IrTe2 (space group C2/m) | r2SCAN | electron-phonon interaction constant λ$_{el}$-ph: 0.11 | percentage of the electron-phonon coupling constant λ from the three lowest branches: 20 % | T$_c$: 0.00 K | anisotropic superconducting transition temperature: 0.00 K | γ (with electron-phonon mass enhancement): 1.3 mJ/(K² mol of formula units) | sum of the spin-up and spin-down DOS at the Fermi energy: 0.17 per eV per atom; vs experimental value: Sommerfeld coefficient = 1.8 mJ/(mol K²) (at low temperatures, from the heat capacity, on a polycrystal)
body-centered cubic W | PBEsol + SOC | electron-phonon interaction constant λ$_{el}$-ph: 0.24 | T$_c$: 0.00 K | anisotropic superconducting transition temperature: 0.00 K | γ (with electron-phonon mass enhancement): 1.1 mJ/(K² mol of formula units) | sum of the spin-up and spin-down DOS at the Fermi energy: 0.38 per eV per atom | free-carrier plasma frequency: 7.0 eV; vs experimental value: electron–phonon coupling constant = 0.28 (empirical, from tunnelling, Tc and specific heat), superconducting temperature = 0.0154 K (bulk), Sommerfeld coefficient = 0.9 mJ/(mol K²) (bcc), plasma energy = 6.2 eV (295 K, Drude fit)
YbCuAl intermetallic (space group No. 189) | r2SCAN | electron-phonon interaction constant λ$_{el}$-ph: 0.24 | percentage of the electron-phonon coupling constant λ from the three lowest branches: 21 % | T$_c$: 0.00 K | anisotropic superconducting transition temperature: 0.00 K | γ (with electron-phonon mass enhancement): 8.6 mJ/(K² mol of formula units) | sum of the spin-up and spin-down DOS at the Fermi energy: 0.98 per eV per atom; vs experimental value: Sommerfeld coefficient = 255 mJ/(mol K²) (Fe2P type)
orthorhombic WP$_2$ | r2SCAN | electron-phonon interaction constant λ$_{el}$-ph: 0.19 | percentage of the electron-phonon coupling constant λ from the three lowest branches: 23 % | T$_c$: 0.00 K | anisotropic superconducting transition temperature: 0.00 K | γ (with electron-phonon mass enhancement): 1.5 mJ/(K² mol of formula units) | sum of the spin-up and spin-down DOS at the Fermi energy: 0.17 per eV per atom; vs experimental value: Sommerfeld coefficient = 1.5 mJ/(mol K²) (at low temperatures, by heat capacity, on single crystals)
LaCoGe3 (space group I4mm) | r2SCAN | electron-phonon interaction constant λ$_{el}$-ph: 0.27 | percentage of the electron-phonon coupling constant λ from the three lowest branches: 20 % | T$_c$: 0.00 K | anisotropic superconducting transition temperature: 0.00 K | γ (with electron-phonon mass enhancement): 5.2 mJ/(K² mol of formula units) | sum of the spin-up and spin-down DOS at the Fermi energy: 0.35 per eV per atom; vs experimental value: Sommerfeld coefficient = 4.4 mJ/(mol K²)
L12 Ni$_3$Sn (space group No. 221) | r2SCAN | electron-phonon interaction constant λ$_{el}$-ph: 0.11 | percentage of the electron-phonon coupling constant λ from the three lowest branches: 52 % | T$_c$: 0.00 K | anisotropic superconducting transition temperature: 0.00 K | γ (with electron-phonon mass enhancement): 7.3 mJ/(K² mol of formula units) | sum of the spin-up and spin-down DOS at the Fermi energy: 0.70 per eV per atom; vs experimental value: Ni3Sn (P63/mmc): Sommerfeld coefficient = 9 mJ/(mol K²) (from the heat capacity, on a polycrystal)